DFT results

a Pourbaix diagram (r2SCAN, with tabulated energies of ions and oxides) gives PtSbS (P213) a fraction of atoms, not counting oxygen and hydrogen, that pass into solution or the gas phase at pH 1 and a potential of 0.8 V of 33 %, a Pilling–Bedworth ratio for the O-containing solids formed at pH 1 and 0.8 V of 0.6 and an energy above the Pourbaix hull at pH = 1 and E = 0.8 V of 1.41 eV atom⁻¹.